Simulation summary

RbAsH2 [Imm2] was studied in PBE0, where its lowest optical-branch frequency at the BZ center (negative for an imaginary mode) equals 60.53 cm^-1.
Within DFT (r2SCAN), Li2MgGeTe4 [I-4] is found to have a lowest optical-branch frequency at the BZ center (negative for an imaginary mode) of 45.12 cm^-1, an average high-frequency dielectric constant of 6.072 and a directionally averaged long-wavelength refractive index of 2.464.
ZnCN2 [I-42d] was studied in MACE-MPA-0 (machine-learned potential), where its lowest optical-branch frequency at the BZ center (negative for an imaginary mode) equals 56.87 cm^-1.
Al2NP [P3m1] was studied in vdW-DF2, where its lowest optical-branch frequency at the BZ center (negative for an imaginary mode) equals 154.5 cm^-1.
BaCu2InSn [I-4m2] was studied in PET-MAD-S 1.6 (machine-learned potential), where its lowest optical-branch frequency at the BZ center (negative for an imaginary mode) equals 82.94 cm^-1.
BaCdOSe [P63mc] (+1.5% biaxial (0001) strain at constant perpendicular cell length) was studied in DFT (r2SCAN), where its lowest optical-branch frequency at the BZ center (negative for an imaginary mode) equals 38.72 cm^-1, its average high-frequency dielectric constant equals 4.935, its directionally averaged long-wavelength refractive index equals 2.221 and its optical birefringence (extraordinary minus ordinary) equals -0.231.
PtAl6 [C2/m] was studied in DFT-PBEsol, where its lowest optical-branch frequency at the BZ center (negative for an imaginary mode) equals 79.42 cm^-1, its electron-phonon mass enhancement parameter λ equals 0.475 and its electronic MFP λe (T = 300 K) equals 11.20 nm.
Within rVV10, VSe2 [R3m] (under 1 GPa) is found to have a lowest optical-branch frequency at the BZ center (negative for an imaginary mode) of 120.2 cm^-1.
Within MACE-MPA-0 (machine-learned potential), TiCr5 [C2/m] is found to have a lowest optical-branch frequency at the BZ center (negative for an imaginary mode) of 165.8 cm^-1.
Ba2CdCu [R3m] was studied in DFT-PBEsol, where its lowest optical-branch frequency at the BZ center (negative for an imaginary mode) equals 48.11 cm^-1.
Within rVV10, NbTe2Br2 [P-1] is found to have a lowest optical-branch frequency at the BZ center (negative for an imaginary mode) of 55.71 cm^-1.
Within HSEsol, Al5AsSb4 [R3m] is found to have a lowest optical-branch frequency at the BZ center (negative for an imaginary mode) of 40.62 cm^-1.
Within PET-OMAD-S+D3(BJ) (machine-learned potential), Cs2HI [P4/mbm] is found to have a lowest optical-branch frequency at the BZ center (negative for an imaginary mode) of -45.75 cm^-1.
B3PAsSb [P3m1] (under 8 GPa) was studied in N12, where its lowest optical-branch frequency at the BZ center (negative for an imaginary mode) equals 103.1 cm^-1.
V2IrC [R3m] (-0.5% uniaxial strain along [11-20]) was studied in PET-OMat-S (machine-learned potential), where its lowest optical-branch frequency at the BZ center (negative for an imaginary mode) equals 121.2 cm^-1.
NaAcSbH [P-6m2] (uniaxial strain ε = +1% along [0001]) was studied in DFT-PBEsol, where its lowest optical-branch frequency at the BZ center (negative for an imaginary mode) equals 64.44 cm^-1.
Within hybrid DFT (HSE06), LaRhPoO6 [P312] is found to have a lowest optical-branch frequency at the BZ center (negative for an imaginary mode) of 118.0 cm^-1.
Zr2PdAg3In2 [P-4m2] was studied in DFT-PBEsol, where its lowest optical-branch frequency at the BZ center (negative for an imaginary mode) equals 27.61 cm^-1, its ρab (phonon-limited, 300 K) equals 26.00 micro-ohm cm, its c-axis electron-phonon resistivity at 300 K equals 25.25 micro-ohm cm, its electron-phonon mass enhancement parameter λ equals 0.276 and its electronic MFP λe (T = 300 K) equals 8.591 nm.
Within DFT (r2SCAN), SrMoO4 [Cmcm] is found to have a lowest optical-branch frequency at the BZ center (negative for an imaginary mode) of 32.97 cm^-1, a κl,avg (300 K) of 3.441 W/m-K and an average lattice thermal conductivity of the isotopically pure crystal at 300 K of 3.457 W/m-K. In experiments on SrMoO4 (I41/a), the thermal conductivity is 4.16 W/(m K) (along c, 295 K, quoted from Flournoy and Brixner 1965).
C4H6N2Se3 [P21/c] was studied in rVV10, where its lowest optical-branch frequency at the BZ center (negative for an imaginary mode) equals 13.29 cm^-1.
Within DFT-PBEsol, Rb2Cd2SSe2 [C2/m] is found to have a lowest optical-branch frequency at the BZ center (negative for an imaginary mode) of 27.39 cm^-1.
Within PET-OMat-S (machine-learned potential), Si3Ge5 [Amm2] is found to have a lowest optical-branch frequency at the BZ center (negative for an imaginary mode) of 65.84 cm^-1.
Ta2O5 [Cmmm] was studied in DFT-PBEsol, where its lowest optical-branch frequency at the BZ center (negative for an imaginary mode) equals 10.23 cm^-1, its κl,avg (300 K) equals 13.25 W/m-K and its average lattice thermal conductivity of the isotopically pure crystal at 300 K equals 13.26 W/m-K. In experiments on Ta2O5 (phase not stated), the thermal conductivity is 0.2 W/(m K) (thin film coating, photothermal displacement).
Within DFT-PBEsol, Sr2AlAsO6 [Fm-3m] (uniaxial strain ε = +1% along [111]) is found to have a lowest optical-branch frequency at the BZ center (negative for an imaginary mode) of 83.96 cm^-1.